Computed values

## BaInNiO4 (P-1, #2)
r2SCAN+U results
calculated band gap: 0.89 eV

## Ni2AsPO8 (Imm2)
PBEsol+SOC results
calculated band gap: 0.00 eV

## I6In2KSm (R3, #146)
HSE06 results
remark: 4f levels left out
calculated band gap: 3.08 eV

## Ta8Nb21 (I4/m)
r²SCAN results
calculated band gap: 0.00 eV

## In5N2P3 (Cm), (010) surface, 5.8 Å film
r2SCAN+D4 results
calculated band gap: 0.98 eV

## SnTiV2 (Ama2, #40)
HSE06 results
calculated band gap: 0.00 eV

## C18H14N2S4 (P21/c, #14), (100) biaxial strain, ε = -1%
HSE06+D3(BJ) results
calculated band gap: 2.94 eV

## AlAs2Ba (Immm, #71)
HSE06 results
calculated band gap: 0.00 eV

## Ce2LiRb3Se6 (C2/m, #12)
HSE06 results
calculated band gap: 2.02 eV

## Bi2O3 (Fdd2)
LDA results
calculated band gap: 1.23 eV
experiment: Bi2O3 (phase not stated): band gap 2.8 eV (n-type electrode)

## Si5Sn3 (P-43m, #215)
HSE06 results
calculated band gap: 0.98 eV

## SrAg5Zn (I-4m2)
HSE12s results
calculated band gap: 0.00 eV

## Cl2I4Tl2V (C2/m, #12)
r2SCAN+U+rVV10 results
calculated band gap: 0.54 eV

## AsPO4 (Pnma)
G0W0 with spin-orbit coupling results
calculated band gap: 7.98 eV

## Cl8HgPb4 (C2/m, #12)
r2SCAN+rVV10 results
calculated band gap: 2.38 eV

## spinel Sc2Se4Zn, start: HSE06
G0W0 from HSE06 with spin-orbit coupling results
calculated band gap: 1.57 eV
experiment: band gap 1.35 eV (powder, diffuse reflectance)

## chalcopyrite CuGaSe2 (I-42d), on the r2SCAN structure
HSE06 results
calculated band gap: 1.35 eV
experiment: band gap 1.68 eV (bulk)

## Pb2S3Tl2 (C2/m, #12), (001) biaxial strain, ε = -2%
r2SCAN+rVV10+SOC results
calculated band gap: 0.25 eV

## Cu4O9P2 (Pnma, #62)
HSE06 results
calculated band gap: 3.49 eV

## ScRuSi (P-62m)
HSE06 results
calculated band gap: 0.00 eV
experiment: ScRuSi (Pnma): band gap 0 eV (a metal, no gap)

## CsAgS3 (C2/c), +2% biaxial strain in the (001) plane
PBEsol results
calculated band gap: 1.20 eV

## scandium aluminate (Pmn21, #31), keeping the GaAlO3 lattice
HSE06 results
calculated band gap: 5.07 eV

## Ca3H2Si (Cmcm, #63)
HSE06 results
calculated band gap: 0.81 eV

## BiAs7S12 (Pm), +1.6% biaxial strain in the (010) plane, other dimensions held
rVV10 results
calculated band gap: 0.91 eV

## cadmium tetraphosphide (P21/c, #14), using the r²SCAN-relaxed structure
HISS results
calculated band gap: 1.27 eV
experiment: band gap 1.0 eV (monoclinic)

## BiPd8Pt2 (C2/m, #12), (100) surface plane, 13.8-Å-thick slab
HSEsol results
calculated band gap: 0.00 eV

## Ti4AlSb (C2/m)
r²SCAN results
calculated band gap: 0.00 eV

## GeN4Sc2Zn (I-4, #82), (110) biaxial strain, ε = +1.6%
r2SCAN+D3(BJ)-ATM results
calculated band gap: 3.08 eV

## AgSc2AsSe2 (I-4m2), on the lattice of AgGa2AsSe2
HSE06 results
calculated band gap: 1.43 eV

## Zr6Co2Ir (Immm)
r²SCAN results
calculated band gap: 0.00 eV

## 1T-titanium diselenide (P-3m1, #164), uniaxial strain ∥ [11-20]: -0.75%
r2SCAN+rVV10 results
calculated band gap: 0.00 eV
experiment: unstrained TiSe2 (P-3m1): band gap 0.07 eV

## BrI3Rb2 (C2/m, #12), keeping the K2I3Br lattice
HSE06 results
calculated band gap: 2.88 eV